DFT results

hexagonal AlAuHf(11-20) (space group P-6m2, No. 187), 6.6 Å slab by HSE06 (remark: doubtful: it includes the strain energy of another functional's geometry) => γ_surf 1.83 J m⁻²
hexagonal Cs3F9Fe2 (space group P63/mmc, No. 194) by r2SCAN+U => bulk modulus 25 GPa
hexagonal InLaPd2 (space group P63/mmc, No. 194) by r²SCAN => 300 K resistivity of 8-nm-wide square nanowires from r2SCAN, corrected for spin-orbit interaction where applicable 27.8 μΩ-cm, Drude momentum relaxation time of electrons at 300 K in r2SCAN, with any spin-orbit coupling correction included 10.8 fs, phonon contribution to the resistivity at 77 K from Ziman's formula with the r2SCAN functional and any spin-orbit coupling (SOC) correction 4.25 μΩ-cm, plasma frequency (r2SCAN, with any SOC correction) 4.76 eV, temperature coefficient of the phonon-limited resistivity at 300 K (r2SCAN, with any spin-orbit correction) 0.343 % per K, ρ_max/ρ_min over crystal directions 2.57
monoclinic Ba3P2Se8 (space group P21/c, No. 14) by r2SCAN+rVV10 => atomic volume 29.2 Å3/atom
Ti2FeNiIr2In2 (space group P-4m2) by r2SCAN with spin–orbit coupling => magnetocrystalline anisotropy coefficient 0.81 MJ/m³, magnetocrystalline anisotropy (MCA) 0.61 meV per magnetic atom
orthorhombic Mn2O5Tm (space group Pbam, No. 55), gap: HSE06, wavelength: 365, thickness: 500 by r2SCAN with independent particles and HSE06's gap, at long wavelengths => n(0) (IPA) 2.29, static birefringence Δn (IPA) 0.131
thortveitite-type dizinc pyrophosphate by r²SCAN => EFG tensor eigenvalue V_zz for Zn 7.12 ×10²¹ V/m², quadrupole asymmetry parameter for zinc 0.04, magnitude of e²qQ/h at the Zn site 21.0 MHz, max. NQR freq. (Zn) 6.30 MHz, EFG tensor eigenvalue V_zz for P 6.55 ×10²¹ V/m², quadrupole asymmetry parameter for phosphorus 0.01
monoclinic Bi2CaMn2 (space group P21/m, No. 11) by r²SCAN => largest on-site spin moment (sphere-integrated) 4.36 Bohr magnetons; vs observed: Bi2CaMn2 (trigonal CaAl2Si2-type, P-3m1): ordered moment 3.85 μB (for Mn, neutron diffraction)